## rocksalt aluminum nitride
HSE06 results
calculated band gap E_g: 6.1 eV
expt.: AlN (P63mc): band gap = 6.02 eV

## monoclinic CCl₃F₃Si (space group C2/m), +2.4% uniaxial strain along [100]
HSE06+D3 results
calculated band gap E_g: 7.9 eV

## Cs3RbIr2Cl2Br10 (space group Pmm2), at 4 GPa
LDA results
calculated band gap E_g: 0.0 eV

## monoclinic Ce₂TlCs₃Se₆ (space group C2/m)
r2SCAN+rVV10 results
calculated band gap E_g: 0.6 eV

## orthorhombic MoWTe₂S₂ (space group Pmma)
HSE06 results
calculated band gap E_g: 1.0 eV

## rhombohedral InNa₃Cl₆ (space group R3)
PBEsol results
calculated band gap E_g: 3.7 eV

## tetragonal RuSnSr₄O₈ (space group P4/mmm)
HSE06 results
calculated band gap E_g: 0.0 eV

## tetragonal ZrCeS₄ (space group P4/mmm), 1 + 1 superlattice
MS-PBEl results
remark: doubtful: the gap is so narrow that the bands may be crossed or inverted
calculated band gap E_g: 0.0 eV

## monoclinic SnCa₂Na₄P₄ (space group Cc)
HSE06 results
calculated band gap E_g: 1.6 eV

## orthorhombic SnClI (space group Pnma)
optB88-vdW results
calculated band gap E_g: 2.5 eV

## cubic Rb₂LiCmCl₆ (space group Fm3̄m)
HSE06 results
calculated band gap E_g: 6.2 eV

## rhombohedral SnNa₂GeI₃Br₃ (space group R3)
r2SCAN+rVV10 results
calculated band gap E_g: 2.1 eV

## monoclinic hafnium oxide (space group C2/m)
WC results
calculated band gap E_g: 4.5 eV
expt.: HfO2 (phase not stated): band gap = 6.0 eV (gate oxide)

## monoclinic EuHAsO₄ (space group P2/c)
HSE06 results
calculated band gap E_g: 1.8 eV

## monoclinic ZnCa₃Si₂ (space group P2₁/m)
r²SCAN results
calculated band gap E_g: 0.0 eV

## rhombohedral ordered Cd₀.₂₅Zn₀.₇₅O (space group R3̄m), +1% biaxial strain in the (0001) plane
LDA (VWN) results
calculated band gap E_g: 0.3 eV
expt.: Cd0.25Zn0.75O (alloy, P63mc): band gap = 2.46 eV (film, near-band-edge luminescence)